{"formula": "NdB6 (Pm-3m, 7 atoms per cell, 260 K, X-ray diffraction)", "source": "experimental", "unit-cell volume [Å³]": 70.25}